First-principles data

| Formula | Space group | Case | Functional | Remark | Result | experimental value |
|---|---|---|---|---|---|---|
| HfZr3O8 | I-42m | Cr on Hf's site | HSE06 | - | transition level above valence band (-1/-2) 4.38 eV; transition level below conduction band (-1/-2) 1.46 eV; transition level above valence band (-2/-4) 5.68 eV; transition level below conduction band (-2/-4) 0.16 eV | - |
| SiO2 | Cc, No. 9 | Al substitutional on Si, 4a site at x = 0, y = 0.13, z = 0, growth conditions giving the lowest defect formation energy | r2SCAN with HSE06 band edges | further charges may be stable | formation energy with Fermi level at valence band top (charge 0) 1.60 eV; formation energy with Fermi level at valence band top (charge -1) 4.38 eV | - |
| WSnS4 | P-4m2, No. 115 | - | PET-OMat-S (machine-learned potential) | - | shear modulus (Hill average) 29.77 GPa; Young's modulus (Hill average) 75.67 GPa; elastic constant C11 103.0 GPa; elastic constant C12 26.25 GPa; elastic constant C13 37.98 GPa; elastic constant C33 84.70 GPa | - |
| BaGeAs2O8 | C2/m, No. 12 | -3% equibiaxial strain in (001) | r²SCAN | - | lowest optical phonon at the zone centre (negative if imaginary) 79.69 cm⁻¹; mean electronic relative permittivity 3.144; long-wavelength refractive index (mean over directions) 1.773 | - |
| VMgO3 | Cmcm, No. 63 | - | r²SCAN | - | largest spin moment on one atom 0.789 μB | - |
| Cd2GeTe4 | I-4, No. 82 | - | HSE06 | - | calculated band gap 1.29 eV | - |
| WYN2 | Pnma, No. 62 | - | r²SCAN | - | calculated gap between filled and empty levels 0.000 eV | - |
| La3YSc4O12 | Pm | - | r²SCAN | signs depend on the cell's orientation | piezoelectric strain coefficient (d31) 0.5 pC/N; piezoelectric strain coefficient (d32) 0.0 pC/N; piezoelectric strain coefficient (d33) -1.3 pC/N; piezoelectric strain coefficient (d35) -0.7 pC/N | - |
| HTeSe2 | C2/m, No. 12 | - | r2SCAN+rVV10 | - | field gradient Vzz (H) 1.63 ×10²¹ V/m²; field gradient's asymmetry (H) 0.07; quadrupole coupling size (H) 0.113 MHz; highest NQR line (H) 0.086 MHz; field gradient Vzz (Te) 28.1 ×10²¹ V/m²; field gradient's asymmetry (Te) 0.39 | - |
| Si-Ca-O glass (cation ratio Si:Ca = 53:47) | - | - | r2SCAN+rVV10 | a learned potential made the glass; this method failed its lab check; its conductivities tend to be low | Allen-Feldman thermal conductivity at 300 K 0.816 W/(m K); thermal diffusivity at 300 K 0.399 mm²/s | - |
| CaIr2Ge2 | I4/mmm | - | r²SCAN | - | mean linear thermal expansion (100 K) 6.4 ppm/K; mean linear thermal expansion (200 K) 8.9 ppm/K; mean linear thermal expansion (300 K) 9.5 ppm/K; mean linear thermal expansion (400 K) 9.7 ppm/K; mean linear thermal expansion (500 K) 9.8 ppm/K; mean linear thermal expansion (700 K) 9.9 ppm/K | - |
| CsNa2As | R3m | - | HSE06 | - | calculated smallest direct gap 0.527 eV; energy relative to the Pmmn structure 24.05 meV/atom | - |
| Al2Ca3O6 | I4/mmm, No. 139 | - | HSE06 with spin-orbit coupling where it matters, at 300 K | - | density-of-states mass of the electrons in HSE06 0.59 mₑ | - |
| ScMgZr2 | P4mm | - | r²SCAN | - | resistivity times mean free path along worst axis 39.6 ×10⁻¹⁶ Ω m² | - |
| Ta2CuO6 | Pmmm, No. 47 | - | r²SCAN | - | energy above hull 5 meV/atom; cohesive energy 6.66 eV/atom; density 8.15 g/cm³; formation energy with spin-orbit coupling -2.566 eV/atom; cohesive energy with spin-orbit coupling 6.56 eV/atom | - |
| Ga4MnO8 | C2/m, No. 12 | - | r2SCAN+U | - | rms displacement at 298 K (O, a) 0.078 Å; rms displacement at 298 K (O, b) 0.065 Å; rms displacement at 298 K (O, c) 0.078 Å | - |
| RhLaCa2Sr | P4/mmm, No. 123 | - | r²SCAN | - | formation energy -0.30 eV per atom | - |
| IrNiCa2O6 | P21/c, No. 14 | - | r2SCAN+U | - | shear modulus 70 GPa; Young's modulus 184 GPa | - |
| SnAu2K2S4 | P-1, No. 2 | small electron polaron | r2SCAN+rVV10 | - | trapping energy 0.16 eV; level below conduction band 0.88 eV; distortion energy 0.72 eV | - |
| BN | P3m1, No. 156 | C substitutional on N | the study of a defect (r2SCAN+rVV10, against HSE06's band edges, with one trapped carrier's self-interaction removed) | - | defect's formation energy in mid-gap, under the growth that favours it 0.51 eV | - |
| AlIn4P5 | I-4, No. 82 | - | GW (G0W0 from HSE06) | - | calculated band gap 2.00 eV | Al0.2In0.8P (P63mc): band gap = 1.8 eV (nanostructure, 300 K, broad cathodoluminescence peak assigned to the shell) |
| Ir3Sc4 | R-3, No. 148 | - | r²SCAN | - | volume 17.3 Å³ per atom | - |
| CsMgAsO4·6H2O | F-43m | - | HSE06 | - | calculated band gap 6.16 eV | - |
| Ga2Ag2Mg | R-3m, No. 166 | - | r²SCAN | - | reflectance (450 nm) 78 %; reflectance (550 nm) 73 %; reflectance (633 nm) 69 %; reflectance (650 nm) 68 % | - |